Calculated properties

carbon dioxide-I (at 1 GPa) was studied in rVV10 (remark: without LO-TO splitting), where its ω_max(Γ) equals 2304 cm^-1. In the lab, CO2 (alpha-CO2 (cubic), Pa-3) shows a highest zone-centre phonon of 2344 cm⁻¹ (film, 65 K, infrared transmission spectroscopy).

carborundum (SiC) (P3m1) was studied in Tersoff (force field) (remark: without LO-TO splitting), where its ω_max(Γ) equals 990 cm^-1. Measurements on SiC (3C (zinc blende), F-43m) find a highest zone-centre phonon of 797.5 cm⁻¹ (292 K, FTIR reflectance).

ZnIrSr₂ (Amm2) was studied in PBEsol (remark: without LO-TO splitting), where its ω_max(Γ) equals 213 cm^-1.

BaAl2(P2O7)2 (P-1) was studied in r2SCAN (remark: without LO-TO splitting), where its ω_max(Γ) equals 1263 cm^-1.

Cs3SF (Pm-3m) was studied in PBEsol (remark: without LO-TO splitting), where its ω_max(Γ) equals 204 cm^-1.

Within r2SCAN, tetragonal strontium molybdate(VI) (remark: without LO-TO splitting) is found to have an ω_max(Γ) of 902 cm^-1. Measurements on it find a highest zone-centre phonon of 888 cm⁻¹ (spontaneous Raman).

Al₇P₂As₃Bi₂ (R3m) was studied in PET-OMat-S (machine-learned potential) (remark: without LO-TO splitting), where its ω_max(Γ) equals 418 cm^-1.

AlOsO₄ (P2₁/c) was studied in CHGNet 0.3.0 (machine-learned potential) (remark: without LO-TO splitting), where its ω_max(Γ) equals 617 cm^-1.

Mg₄STe₃ (Cm) (-2% biaxial strain in the (001) plane) was studied in r2SCAN (remark: without LO-TO splitting), where its ω_max(Γ) equals 337 cm^-1.

Within PBEsol, MgCa₂N₆C₆O₆ (R-3) (remark: without LO-TO splitting) is found to have an ω_max(Γ) of 1555 cm^-1.

Within PBEsol, Sn₃Ge₈Pb (P3m1) (-0.75% biaxial strain in the (11-20) plane) (remark: without LO-TO splitting) is found to have an ω_max(Γ) of 255 cm^-1.

Within r2SCAN, BaCa₂P₂O₈ (R-3) (remark: without LO-TO splitting) is found to have an ω_max(Γ) of 1056 cm^-1.

Within r2SCAN, SrRu(PO4)2 (C2/m) (remark: has imaginary modes; without LO-TO splitting) is found to have an ω_max(Γ) of 1184 cm^-1.

Zn₂CdS₂Se (C222) was studied in PET-MAD-S 1.6 (machine-learned potential) (remark: without LO-TO splitting), where its ω_max(Γ) equals 319 cm^-1.

NiO2F2 (P-1) (+2.4% uniaxial strain along [010], other dimensions held) was studied in r2SCAN+rVV10 (remark: without LO-TO splitting), where its ω_max(Γ) equals 1252 cm^-1.

GaNiMo₂ (F-43m) was studied in LDA (remark: without LO-TO splitting), where its ω_max(Γ) equals 235 cm^-1.